Calculated properties

With HSE06 hybrid DFT, we obtain for IOCl (P21/c) a computed least direct gap of 2.69 eV, a computed band gap with spin-orbit coupling of 2.30 eV and a computed least direct gap with spin-orbit coupling of 2.62 eV.
With r2SCANh, we obtain for pyrochlore Hg2Nb2O7 a computed least direct gap of 2.41 eV, a density of 8.14 g/cm³ and an energy above competing phases of -11 meV/atom.
Calculations on InVF6 (Fm-3m) with HSE06 hybrid DFT yield a computed least direct gap of 3.77 eV.
Calculations on In4(P2S6)3 (P21/c) (on the r2SCAN+rVV10 structure) with DD-r2SCANH with spin-orbit coupling yield a computed least direct gap of 3.09 eV.
Calculations on scheelite-type BaMoO4 (I41/a) with r2SCANh yield a computed least direct gap of 5.44 eV. As measured, it has a band gap of 4.43 eV (Urbach fit of absorption edge).
Calculations on rubidium tetrafluoroaluminate (P4/mbm) with HSE06 hybrid DFT yield a computed least direct gap of 9.80 eV.
With GW (G₀W₀@r2SCAN), we obtain for LaPtSbO6 (P312) a computed least direct gap of 4.67 eV, a quasiparticle weight at valence top of 0.77, a quasiparticle weight at conduction bottom of 0.79, a computed band gap with spin-orbit coupling of 4.42 eV and a computed least direct gap with spin-orbit coupling of 4.45 eV.
Calculations on Li2Mo2O5(SeO3)2 (Pmn21) with revPBE yield a computed least direct gap of 2.32 eV.
With r2SCAN+rVV10, we obtain for LiAcI4 (C2/m) a computed least direct gap of 2.97 eV and a computed band gap with spin-orbit coupling of 2.61 eV.
With HSE06 hybrid DFT, we obtain for dititanium trioxide (Cc) a computed least direct gap of 2.04 eV.
Calculations on Rb2NaGaAs2 (Ibam) with HSE06 hybrid DFT yield a computed least direct gap of 1.62 eV and a computed band gap with spin-orbit coupling of 1.56 eV.
With HSE06 hybrid DFT, we obtain for SrBe2As2 (P-3m1) a computed least direct gap of 1.70 eV, a computed band gap with spin-orbit coupling of 1.03 eV and a computed least direct gap with spin-orbit coupling of 1.59 eV.
Calculations on orthorhombic SiS2 (Ibam) with B3LYP (remark: it relaxed far from the starting structure) yield a computed least direct gap of 5.32 eV.
With HSE06 hybrid DFT, we obtain for FrZnCmSe3 (Cmcm) a computed least direct gap of 2.95 eV and a computed band gap with spin-orbit coupling of 2.75 eV.
With HSE06 hybrid DFT, we obtain for CsFe2As2 (I4/mmm) a computed least direct gap of 1.34 eV.
Calculations on ReMn2CuSi5 (Imm2) with r2SCAN meta-GGA yield a computed least direct gap of 0.27 eV.
With r2SCAN+rVV10, we obtain for Fr4OsO4 (I4/m) a computed least direct gap of 1.00 eV and a computed band gap with spin-orbit coupling of 0.83 eV.
Calculations on Nb3SI3Br3Cl (P3m1) with HSE06 hybrid DFT yield a computed least direct gap of 1.51 eV, a computed band gap with spin-orbit coupling of 1.35 eV and a computed least direct gap with spin-orbit coupling of 1.35 eV.
Calculations on Tl2Cu2AuBr6 (P-1) with HSE06 hybrid DFT yield a computed least direct gap of 0.92 eV and a computed band gap with spin-orbit coupling of 0.84 eV.
Calculations on yttrium oxyselenide (P-3m1) with HSE06 hybrid DFT yield a computed least direct gap of 3.44 eV.
With HSE06 hybrid DFT, we obtain for AcZnIO6 (P312) a computed least direct gap of 4.12 eV, a computed band gap with spin-orbit coupling of 4.02 eV and a computed least direct gap with spin-orbit coupling of 4.08 eV.
With HSE06 hybrid DFT, we obtain for CdZnGe2As4 (I-4) a computed least direct gap of 0.71 eV, a computed band gap with spin-orbit coupling of 0.62 eV and a computed least direct gap with spin-orbit coupling of 0.62 eV.
With HSE06 hybrid DFT, we obtain for Na2AgF4 (P21/c) a computed least direct gap of 3.13 eV.
With HSE06 hybrid DFT, we obtain for Cu2SiTe3 (Pnnm) a computed least direct gap of 1.50 eV, a density of 5.41 g/cm³ and an energy above competing phases of 39 meV/atom. In experiments on Cu2SiTe3 (phase not stated), the density is 5.69 g/cm³ (300 K).